Q: What does GGA-PBEsol give for Bi2O2Se in I4/mmm (at 7.5 GPa)?
A: The minimum optical phonon frequency ω<sub>min</sub> at the Γ point (imaginary modes negative) is 77.00 cm^-1, the orientation-averaged phonon thermal conductivity at room temperature is 6.369 W m-1 K-1, the κ<sub>lat</sub> ⊥ c at room temperature is 7.629 W m-1 K-1, the κ<sub>ph</sub> ∥ c at room temperature is 3.848 W m-1 K-1 and the average lattice thermal conductivity of the isotopically pure crystal at room temperature is 6.476 W m-1 K-1.
Experimentally, Bi2O2Se (I4/mmm) at ambient pressure has a thermal conductivity of 1 W/(m K) (polycrystal, 295 K, measured total). Experimentally, Bi2O2Se (I4/mmm) at ambient pressure has a thermal conductivity of 1.74 W/(m K) (single crystal, in the basal plane, 300 K, frequency-domain thermoreflectance) and a thermal conductivity of 0.92 W/(m K) (single crystal, along c, 300 K, frequency-domain thermoreflectance).

Task: estimate the HISS result for Ca<sub>2</sub>SrF<sub>6</sub> in P-31m (-0.8% biaxial strain in the (0001) plane).
Answer: minimum optical phonon frequency ω<sub>min</sub> at the Γ point (imaginary modes negative) 87.67 cm^-1

Task: estimate the PET-OMat-S+D3(BJ) (machine-learned potential) result for Ga<sub>2</sub>Tl<sub>2</sub>Se<sub>3</sub>Te in R3m (+0.8% biaxial strain in the (0001) plane).
Answer: minimum optical phonon frequency ω<sub>min</sub> at the Γ point (imaginary modes negative) 19.32 cm^-1

Task: estimate the PET-OMat-S (machine-learned potential) result for Zn<sub>2</sub>NiCo in P4/mmm.
Answer: minimum optical phonon frequency ω<sub>min</sub> at the Γ point (imaginary modes negative) 74.03 cm^-1